Calculated properties

According to DFT-r2SCAN, SrCaTi2O6 in Cmcm has an electron effective mass of 0.78 m_e.

At the PBEsol+DMFT level, MnAl in Pm-3m (+2.4% biaxial strain in the (001) plane) shows a largest lasting moment of a d shell in the paramagnet of 1.977 μB and a largest instantaneous moment of a d shell of 2.579 μB.

According to DFT-HSE06, a Cu-on-Nb antisite (Cu_Nb) in tetragonal NbCu₂AgSe₄ in No. 111 has a transition level above valence band (0/-1) of 0.52 eV, a transition level below conduction band (0/-1) of 1.50 eV, a transition level above valence band (-1/-2) of 1.55 eV and a transition level below conduction band (-1/-2) of 0.47 eV.

According to DFT-HSE06, cubic Mn₂NiSe₄ in No. 227 has a theoretical gap of one spin of 1.59 eV.

According to DFT-r2SCAN, orthorhombic PdTh in No. 62 has a wavelength (dip in reflectance) of 420 nm and a reflectance (dip in reflectance) of 40 %.

According to r2SCAN+U+rVV10, monoclinic AuMn₅Cl₁₂ in No. 12 has a formation energy of -1.4 eV/atom.

At the r2SCAN + SOC level, conduction electrons in triclinic In₂O₅P in No. 2 shows a Seebeck coefficient at 300 K (doping 1e+18 per cm³) of -485 μV/K, a Seebeck coefficient at 300 K (doping 1e+19 per cm³) of -290 μV/K, a Seebeck coefficient at 300 K (doping 1e+20 per cm³) of -120 μV/K and a Seebeck coefficient at 300 K (doping 1e+21 per cm³) of -29 μV/K.

At the DFT-r2SCAN level, cubic Nb₂Hg₂O₇ in No. 227 shows a mean Bader charge (Hg) of 1.15 e, a mean Bader charge (Nb) of 2.93 e and a mean Bader charge (O) of -1.17 e.

According to r2SCAN+rVV10, the (001) surface of GdSbBr6 in C2 has a surface energy of 0.1 J/m2.

Experiment gives CuAl2 (I4/mcm) a shear modulus of 41.4 GPa (4.2 K, ultrasonic pulse-echo) and a Young's modulus of 110 GPa. According to DFT-r2SCAN, theta-CuAl₂ in No. 140 has a density of states within about 0.2 eV of the Fermi level of 0.317 states/eV per atom, a shear modulus (Hill average) of 43.86 GPa, a Young's modulus (Hill average) of 116.6 GPa, an elastic constant C11 of 189.1 GPa, an elastic constant C12 of 85.72 GPa and an elastic constant C13 of 68.66 GPa.

According to r2SCAN with HSE06 band edges, a F-on-S substitution (F_S) in orthorhombic silver thioarsenate in No. 31 (2a site (0, 0.1, 0.61), most favorable growth conditions for the defect) (remark: further charges may be stable) has a formation energy with Fermi level in mid gap of 1.00 eV.

According to DFT-r2SCAN, orthorhombic In₃NiCa₂ in No. 25 has a daylight through a 10 nm film of 29 %, a width of hyperbolic range of 0.00 eV and a mean interband ε2 from 800 to 2500 nm of 26.

At the DFT-HSE06 level, orthorhombic barium cuprate in No. 62 shows a mean altermagnetic splitting in HSE06 of 0.006 eV.

At the DFT-r2SCAN level, hexagonal Sn₂Al₃PtCa₃ in No. 189 shows a density of states within about 0.2 eV of the Fermi level of 0.359 states/eV per atom.

According to DFT-HSE06, Fe on Si's site in amorphous Na2Si2O5 (remark: this method failed its lab check; a learned potential made the glass; HSE06 spreads holes too much in silica) has a standard deviation over sites of the transition level above valence band (+1/0) of 0.39 eV, a standard deviation over sites of the transition level above valence band (0/-1) of 0.57 eV and a standard deviation over sites of the transition level above valence band (-1/-2) of 0.33 eV.

According to r2SCAN+U+rVV10, trigonal RhNiKBr₆ in No. 149 has a quadrupole coupling size (Br) of 247 MHz and a highest NQR line (Br) of 140 MHz.